Simulation summary

When unstrained GeO2 (P42/mnm) is measured, the electronic permittivity is 4.4 (along c). When unstrained GeO2 (amorphous) is measured, the refractive index is 1.607 (at 589 nm).
Q: What does PBEsol give for GeO<sub>2</sub> (Ima2, #46) (-1% axial strain in the [100] direction)?
A: The lowest zone-centre optic mode frequency (negative when imaginary) is 74.51 cm^-1, the average high-frequency dielectric constant is 2.461 and the orientationally averaged refractive index in the long-wavelength limit is 1.569.

Task: estimate the r2SCAN with HSE06 band edges result for the Cu<sub>2</sub>Sb/InGaAs<sub>2</sub>(001) interface (remark: this method failed its lab check).
Answer: Φ<sub>Bn</sub> -0.03 eV and Φ<sub>Bp</sub> 0.55 eV

Task: estimate the r2SCAN+rVV10 result for the C15 ScNi<sub>2</sub>(110)/hexagonal MnSb(10-10) interface.
Answer: ideal work of separation 2.70 J/m2, minimum interfacial distance 2.40 Å and Φ(ScNi<sub>2</sub>) − Φ(MnSb) -0.60 eV

Task: estimate the r2SCAN + spin-orbit coupling result for hole-type charge carriers in vacancy-ordered double perovskite Cs<sub>2</sub>TiCl<sub>6</sub>.
Answer: thermopower at room temperature for a doping level of 1e+18 cm⁻³ 742 μV K⁻¹, thermopower at room temperature for a doping level of 1e+19 cm⁻³ 544 μV K⁻¹, thermopower at room temperature for a doping level of 1e+20 cm⁻³ 347 μV K⁻¹ and thermopower at room temperature for a doping level of 1e+21 cm⁻³ 158 μV K⁻¹